1. LaCuTe2 in P21/c: r2SCAN+rVV10 field gradient Vzz (La) -5.91 ×10²¹ V/m², field gradient's asymmetry (La) 0.63, quadrupole coupling size (La) 29.4 MHz, highest NQR line (La) 6.04 MHz, field gradient Vzz (Cu) 0.69 ×10²¹ V/m², field gradient's asymmetry (Cu) 0.94
2. ordered Li0.5K1.5S in P-4m2, No. 115: AM05 calculated smallest direct gap 2.685 eV
3. (11-20)-oriented HgGeSe surface in P3m1, No. 156, film thickness 5.9 Å: DFT (PBEsol) surface electron affinity 3.90 eV
4. SiP2O7 in P63/m: DFT (r2SCAN) electron Frohlich coupling 1.86, electron polaron binding 208 meV, electron polaron mass 0.75 m_e, hole Frohlich coupling 4.03, hole polaron binding 465 meV, hole polaron mass 8.6 m_e
5. LaAu5In in I-4m2, No. 119: DFT (r2SCAN) bulk modulus 114 GPa
6. CuTa2O6 in C2/m, No. 12: DFT (r2SCAN) distance to the next valence band of its spin 0.37 eV
7. Gd3UO4Cl4 in Pmm2, No. 25: r2SCAN+U volume 17.9 Å³/atom
8. LaAtCl2 in P21/m, No. 11: r2SCAN+rVV10 shifted to the HSE06 gap refractive index at 589 nm (at 3° from a) 2.16, refractive index at 589 nm (along b) 2.25, refractive index at 589 nm (nearly perpendicular to the ab plane) 2.27
9. AgRhSe4 in P2/m: DFT (r2SCAN) field gradient Vzz (Ag) 7.34 ×10²¹ V/m², field gradient's asymmetry (Ag) 0.30, field gradient Vzz (Rh) 2.69 ×10²¹ V/m², field gradient's asymmetry (Rh) 0.56
10. CrVW2O8 in Cmmm, No. 65: r2SCAN+U site moments (Cr) 2.47 μB, site moments (V) 1.55 μB, site moments (W) 0.50 μB
11. NpCo2 in R-3m, No. 166: DFT (LDA) volume 12.6 Å³/atom [measured: NpCo2 (Fd-3m): volume = 14.56 Å³/atom (diffraction)]
12. CaScPt2Zn in I-4m2: DFT (r2SCAN) states at Fermi level with spin-orbit coupling 0.45 per eV per atom, cohesive energy with spin-orbit coupling 4.52 eV/atom
13. ordered Mg0.5Zn0.5 in Cmcm, No. 63: DFT (r2SCAN) states at the Fermi level 0.28 per eV per atom
14. La2CoGaO6 in Pmma, No. 51, neutral missing O atom (VO), O-rich regime: r2SCAN+rVV10 formation energy 3.95 eV
15. ordered SnSe0.25S0.75 in Pm, No. 6: r2SCAN+rVV10 formation energy -0.51 eV/atom
16. ZnGa4Al4 in I4/mmm, No. 139: DFT (r2SCAN) reflectance (450 nm) 92 %, reflectance (550 nm) 92 %, reflectance (633 nm) 91 %, reflectance (650 nm) 91 %
17. zircon-type HfSiO4, F replacing O paired with P replacing Si (FO–PSi): DFT (r2SCAN) (remark: some electrons of F_O–P_Si(-6) may be the host's own; F_O–P_Si(-6) may not be converged; the host may rearrange around F_O–P_Si(-6)) metastable transition level above valence band (-5/-6) 5.27 eV
18. NbCl4F in P-1, No. 2: r2SCAN+rVV10 distance to the next valence band 0.00 eV
19. ordered Mg0.5Cd0.5SnAs2 in I-4, No. 82: QSGW least direct gap by QSGW 1.09 eV
20. Mg2RuSn in P63/mmc: DFT (r2SCAN) quadrupole coupling size (Ru) 11.2 MHz, highest NQR line (Ru) 3.35 MHz, field gradient Vzz (Sn) 29.1 ×10²¹ V/m², field gradient's asymmetry (Sn) 0.00
21. Co3NiSi4 in R3, No. 146: DFT (r2SCAN) density 6.79 g/cm³, energy above competing phases 13 meV/atom, cohesive energy 5.15 eV/atom, states at Fermi level 0.41 per eV per atom
22. BaAgAuS2 in Cmme, No. 67: r2SCAN + spin-orbit coupling r2SCAN gap with the coupling 1.02 eV
23. Sc2HfN3 in P-3m1, No. 164, C replacing N (CN) (next to 3 Hf and 3 Sc), 1 out of 12: DFT (r2SCAN) density of states within about 0.4 eV of the Fermi level 0.154 states/eV per atom
24. Zr4AgSi4 in C2/m: DFT (r2SCAN) resistivity times mean free path along worst axis 25.3 ×10⁻¹⁶ Ω m²
25. amorphous Si0.41Al0.36Y0.23OxNy (N/(N+O) = 0.39): DFT (r2SCAN) (remark: a learned potential made the glass) formation energy -2.425 eV/atom
26. Sb2Se5 in C2/c, No. 15: MACE-MPA-0 (machine-learned potential) volume 29.7 Å³/atom
27. Cu2CoF9 in C2/m, No. 12: r2SCAN+U electron mass (along a) 1.2 m_e, electron mass (along b) 1.4 m_e, electron mass (along c) 20 m_e
28. AgCuCo2F8 in Cmmm, No. 65: r2SCAN+U magnetic moment 0.33 μB/atom
29. scheelite-type BaWO4 in I41/a: mBEEF volume 17.3 Å³/atom
30. CsAgCdSe2 in I-4m2, No. 119, in the CsAgCdTe2 lattice: evGW0@r2SCAN calculated smallest direct gap 1.828 eV, median energy of the optical transitions 6.119 eV
31. MgCdTeSe in R3m, holes: r2SCAN + spin-orbit coupling Seebeck coefficient at 900 K (doping 1e+18 per cm³) 581 μV/K, Seebeck coefficient at 900 K (doping 1e+19 per cm³) 384 μV/K, Seebeck coefficient at 900 K (doping 1e+20 per cm³) 195 μV/K, Seebeck coefficient at 900 K (doping 1e+21 per cm³) 72 μV/K
32. BiMoN3 in Ama2, No. 40: DFT (PBEsol) electron effective mass 0.39 m_e